a (010)-oriented LiCrGe2O6 surface in C2/c (8.5 Å film) was studied in PBEsol+SOC, where its largest atomic spin magnetic moment equals 2.754 μ_B and its largest orbital moment magnitude on any atom equals 0.047 μ_B.
Within r2SCAN0, SrMn2F6 in P-31m is found to have a largest atomic spin magnetic moment of 4.664 μ_B.
Within HSE, V2SnO6 in P-31m (spins ferromagnetic) is found to have a largest atomic spin magnetic moment of 0.984 μ_B.
Within HSE, BaMoAsO6 in P312 is found to have a largest atomic spin magnetic moment of 0.608 μ_B.
FeNiF6 in R-3 (on the lattice of FePdF6) was studied in r²SCAN, where its largest atomic spin magnetic moment equals 3.969 μ_B.
Rb3MnO4 in I-42m (on the lattice of K3MnO4) was studied in GGA-PBEsol, where its largest atomic spin magnetic moment equals 1.568 μ_B.
Within N12-SX, VSn2Se6 in C2/m is found to have a largest atomic spin magnetic moment of 1.263 μ_B.
Within MS-PBEl, wolframite-type MnMoO4 (-2.25% biaxial strain in the (001) plane) is found to have a largest atomic spin magnetic moment of 4.358 μ_B, a total energy per atom referenced to zero strain of 5.948 meV/atom and a mean biaxial stress (tension positive) of -3.924 GPa.
Ba2LaRuO6 in P-1 (-0.5% biaxial strain in the (100) plane) was studied in HSE (remark: not the ground state), where its largest atomic spin magnetic moment equals 1.883 μ_B, its total energy per atom referenced to zero strain equals 0.421 meV/atom and its mean biaxial stress (tension positive) equals -0.849 GPa. When unstrained Ba2LaRuO6 (P-1) is measured, the ordered moment is 1.96 μB (powder, for Ru, neutron diffraction).
Within DFT-LDA, an atomically thin sheet of CuV2F12 in P-1 (2 layers) is found to have a largest atomic spin magnetic moment of 0.659 μ_B.
Within HSE, Cs2CaMn2Te4 in C2/m (on the lattice of Cs2CaCd2Te4) is found to have a largest atomic spin magnetic moment of 4.496 μ_B.
Y2MnSe4 in Fd-3m was studied in GGA-PBEsol, where its largest atomic spin magnetic moment equals 4.262 μ_B.
Within M06-SX, V2TiMoS8 in Pmm2 is found to have a largest atomic spin magnetic moment of 1.155 μ_B.
Tl3ErV2O8 in P-3m1 was studied in r²SCAN, where its largest atomic spin magnetic moment equals 2.927 μ_B.
Within mBEEF, BaEuCu2Se2F2 in P4mm (+2% biaxial strain in the (001) plane) is found to have a largest atomic spin magnetic moment of 6.746 μ_B.
AgFeS2 in I-4 was studied in PBEsol+SOC, where its largest atomic spin magnetic moment equals 3.142 μ_B and its largest orbital moment magnitude on any atom equals 0.043 μ_B.
NiPSe3 in C2/m was studied in r²SCAN (remark: not the ground state), where its largest atomic spin magnetic moment equals 1.363 μ_B.
Within rVV10, MnCl4 in C2/c is found to have a largest atomic spin magnetic moment of 2.602 μ_B.
Within EV93, Sr3NiN2O in P4/mmm (+0.75% biaxial strain in the (001) plane) is found to have a largest atomic spin magnetic moment of 1.019 μ_B.
Within PBEsol+SOC, FrRuCl4F2 in P-1 (remark: not the ground state) is found to have a largest atomic spin magnetic moment of 1.885 μ_B and a largest orbital moment magnitude on any atom of 0.007 μ_B.
Within PBEsol+SOC, Sc4IrCo in P4/mmm is found to have a largest atomic spin magnetic moment of 0.662 μ_B and a largest orbital moment magnitude on any atom of 0.029 μ_B.
Within AM05, Cs4MoS4 in P-43m is found to have a largest atomic spin magnetic moment of 1.383 μ_B.
Rh8Co in I4/mmm (at 6 GPa) was studied in GGA-PBEsol (remark: doubtful), where its largest atomic spin magnetic moment equals 1.385 μ_B.
K3Ni2ZnF9 in P6_3/mmc was studied in PBE+U, where its largest atomic spin magnetic moment equals 1.830 μ_B.
Within PBEsol+U, Fr2MnCl6 in Fm-3m is found to have a largest atomic spin magnetic moment of 3.401 μ_B.
a (001)-oriented VNbO4 surface in C2/m (12.5 Å film) was studied in HISS, where its largest atomic spin magnetic moment equals 1.627 μ_B.
Cs8In4SeCl19 in I4/mmm was studied in GGA-PBEsol, where its largest atomic spin magnetic moment equals 0.567 μ_B.
Within PBEsol+D3(BJ), a neutral Ga vacancy (site 1 of 8) in Ga8Se3S5 in P1 (32-atom cell) is found to have a largest atomic spin magnetic moment of 0.072 μ_B.
Within HSE, NaFeGe2O6 pyroxene (remark: not the ground state) is found to have a largest atomic spin magnetic moment of 4.162 μ_B. As measured, it has an ordered moment of 2.55 μB (monoclinic pyroxene, for Fe, 1.6 K, incommensurate helical model, not yet saturated, neutron powder diffraction).
TlFeCl6 in R-3 (spins 120° spiral) was studied in HSE, where its largest atomic spin magnetic moment equals 4.071 μ_B and its total energy with respect to the ferromagnetically initialised state equals -8.521 meV per Fe atom.
orthorhombic CuGeO3 (-1.5% uniaxial strain along [010]) was studied in r²SCAN (remark: not the ground state), where its largest atomic spin magnetic moment equals 0.686 μ_B.
Within HSEsol, alpha-MnSO4 (-3.6% biaxial strain in the (001) plane, other dimensions held) is found to have a largest atomic spin magnetic moment of 4.615 μ_B. In experiments on unstrained MnSO4 (orthorhombic, Cmcm), the ordered moment is 4.8 μB (for Mn, 4.2 K).